cubic cesium silver antimony chloride by DD-r²SCANH with spin-orbit coupling → Eg^dir − Eg (DD-r2SCANH) 1.07 eV
Ir1 Li2 Pt1 Te4 (P3̄m1, No. 164) by r2SCAN meta-GGA → E_form -0.56 eV/atom
Cs3Ag2SnAs3 (P-62m) by r²SCAN+rVV10 → net magnetic moment μ 0.00 μB per atom
B6 U1 (Pm3̄m, No. 221) by r2SCAN meta-GGA → D_calc 7.35 g/cm^3, formation energy ΔEcp relative to the most competing phases 40 meV atom⁻¹, atomisation energy per atom 6.48 eV/atom, DOS(EF) 0.60 per eV per atom
zinc orthoarsenite (Zn₃As₂O₆) (Pbam, No. 55) by r²SCAN+rVV10 → mean atomic volume 15.3 A^3/atom; vs observed: volume = 15.58 Å³/atom (diffraction)
hafnium dichloride (HfCl₂) (Fm3̄m, No. 225) by GGA-PBEsol → electronic density of states near the Fermi level (within about 0.2 eV) 1.273 states/eV per atom, ⟨vF⟩ 2.048 10⁵ m/s
RaPtI6 (C2/c) by HSE06 hybrid DFT → calculated direct gap Eg^dir 1.55 eV
Ce1 P2 Tc4 (Cmmm, No. 65) by GGA-PBE → mean atomic volume 15.9 A^3/atom